Computed values

BaFScSe2 [P4/mmm, no. 123], p-type transport
functional: HSE06+SOC
peak thermoelectric power factor per relaxation time at 300 K: 6.8 ×10¹⁰ W/(m K² s)
peak thermoelectric power factor per relaxation time at 600 K: 26 ×10¹⁰ W/(m K² s)
peak thermoelectric power factor per relaxation time at 900 K: 50 ×10¹⁰ W/(m K² s)

AgInTeSe [R3m]
functional: r²SCAN+rVV10
K0: 48 GPa

PdCu [R-3m], at 9 GPa
functional: DFT-HSE06
calculated Eg: 0.00 eV
lab value: PdCu (Pm-3m) at ambient pressure: band gap 0 eV (metallic, no gap)

Na(110) on a Zr-ended CaZrO3(010) substrate
functional: r²SCAN+rVV10
remark: this method failed a lab check: a work of adhesion's change between two substrates
work of separation: 0.77 J m⁻²
work of adhesion Wad (at most 2γ_metal): 0.53 J m⁻²
angle of contact: 0 °